CdAg<sub>2</sub>P<sub>2</sub>S<sub>6</sub> (#15) by r2SCAN+rVV10 (remark: without LO-TO splitting) → maximum zone-center phonon frequency (no LO-TO splitting) 553 cm^-1
cubic lutetium oxide by r²SCAN (remark: without LO-TO splitting) → maximum zone-center phonon frequency (no LO-TO splitting) 615 cm^-1; vs experiment: highest zone-centre phonon = 612 cm⁻¹ (Raman)